DFT results

Ag [Fm-3m], at a pressure of 9 GPa by r2SCAN => density of states within about 0.2 eV of the Fermi energy 0.246 states/eV per atom, mean Fermi velocity ⟨v_F⟩ 15.02 10⁵ m/s
Ba2Sn [Fm-3m] by HSE06 => ion-clamped dielectric constant 9.02, minimum optical phonon frequency at q = 0 77 cm⁻¹, highest zone-centre vibrational frequency including the LO shift 114 cm⁻¹
CsCo2O(BO3) [P-62c] by r2SCAN => site magnetic moment (max.) 2.31 Bohr magnetons, μ_0M_s 0.00 T, energy gain of the FM state over the most stable alternative spin configuration -57 meV per magnetic atom
TbRe2SiC [Cmcm] by r2SCAN => volume 15.5 Å3/atom
EuBe3Al2O7 [P3m1] by r2SCAN (remark: the magnetic order is undecided) => site magnetic moment (max.) 6.79 Bohr magnetons, μ_0M_s 0.67 T, energy gain of the FM state over the most stable alternative spin configuration 0.0 meV per magnetic atom
NaLi2NbO4 [Pmn21] by DD-r2SCANH with spin-orbit coupling => minimum direct energy gap less the fundamental gap with the dielectric-dependent hybrid DD-r²SCANH 0.18 eV
KScSeS [R3m] by r2SCAN+rVV10 => crystal density 3.35 g/cm3, energy relative to competing phases 6 meV/atom, atomization energy per atom 4.70 eV atom⁻¹
ordered Mg0.5Zn0.5Se [P-4m2] by PET-MAD-S 1.6 (machine-learned potential) => volume 24.5 Å3/atom
GaAl3O6 [R3] by GW (G0W0@PBE) => computed E_gap 7.36 eV [measured: GaAl3O6 (alloy, R-3c): band gap = 7.88 eV (film, XPS energy-loss onset)]
CsHgIBr2 [Pmm2] by r2SCAN+rVV10 => crystal density 5.56 g/cm3, atomization energy per atom 2.30 eV atom⁻¹
wurtzite ZnTe [P63mc] by PBE => computed lowest direct bandgap 1.150 eV [measured: ZnTe (P63mc): band gap = 2.3 eV (nanostructure, micro-photoluminescence of single nanowires at room temperature)]
ordered ZnSn0.5Si0.25Ge0.25O3 [R3], at a pressure of 10 GPa by r2SCAN => hole effective mass (harmonic mean over directions) 2.369 mₑ
Ti2InC [P63/mmc] by phonons alone in r2SCAN, at 300 K => electron mean free path λ at 300 K (r2SCAN) 18.3 nm
NaLi2MoF6 [R3], start: HSE06 by G0W0@HSE06 => bandgap from single-shot GW on top of HSE06 7.34 eV, minimum spin-conserving direct band gap (HSE06+G0W0) 7.73 eV, energy separation between spin-up and spin-down conduction band minima from one-shot GW on HSE06 0.35 eV, valence band edge spin splitting (HSE06+G0W0) 4.76 eV
BaTe6 [P4/mmm] by r2SCAN+rVV10 => crystal density 5.79 g/cm3, energy relative to competing phases 219 meV/atom, atomization energy per atom 2.87 eV atom⁻¹, DOS at E_F 0.42 per eV per atom
La2Yb2Sb3 [I213] by r2SCAN => volume 31.2 Å3/atom
ZnSc2S4 [Fd-3m], gap: G0W0, wavelength: 480, thickness: 500 by an independent-particle absorption spectrum (r2SCAN+rVV10, shifted to G0W0's gap) => computed blueshift of the optical absorption onset from the electronic band gap 1.06 eV, index of refraction at 480 nm 2.70, Δn(480 nm) 0.000
beta-Sn [I41/amd] by PBEsol => volume 26.9 Å3/atom [measured: volume = 27.05 Å³/atom (diffraction)]
ordered Mg0.5Zn0.5O [P-4m2], (100) biaxial strain, ε = +0.8% by PBE => average electron effective mass 0.26 mₑ
NaAg4F5 [I4/m] by r2SCAN => volume 13.7 Å3/atom
Ba2Al2ThO7 [C2/c] by r2SCAN => computed E_g (direct) 4.59 eV
ordered SnTe0.5SSe0.5 [Cm], isolated sheet, 2 layers thick by LDA => cleaving energy 0.31 J/m^2
NaSbO2 [Cc] by r2SCAN => crystal density 4.67 g/cm3, energy relative to competing phases 44 meV/atom
MgAuGa4 [I4/mcm], wavelength: 633, thickness: 10 by PBEsol, for the best-conducting or the mean polarisation => energy of the first plasmon for the polarisation of highest conductivity or averaged over polarisations 13.60 eV
Li3CoF5 [P21/c] by r2SCAN+U (remark: the magnetic order is undecided) => net spin moment 0.00 μB/atom
AlO(OH) [Pmn21] by PBE => computed E_g (direct) 5.64 eV
CsMnCl2F [R3m] by r2SCAN+rVV10 => net spin moment 0.00 μB/atom
Na2PtPb3 [Cmcm] by r2SCAN => crystal density 8.62 g/cm3, atomization energy per atom 2.97 eV atom⁻¹, DOS at E_F 0.43 per eV per atom
SnSb [Pmna], (100) surface plane, 12.0 Å thin film by PBE+D3 (remark: doubtful) => density of states within about 0.2 eV of the Fermi energy 0.427 states/eV per atom
HfW [Pm-3m], (110) surface plane, 11.6 Å thin film by PBEsol => specific surface energy 2.32 J/m^2
La2Si6O15 [P63/m] by r2SCAN => net spin moment 0.00 μB/atom
CaLuAlO4 [P4/nmm] by r2SCAN => E_f -3.44 eV atom⁻¹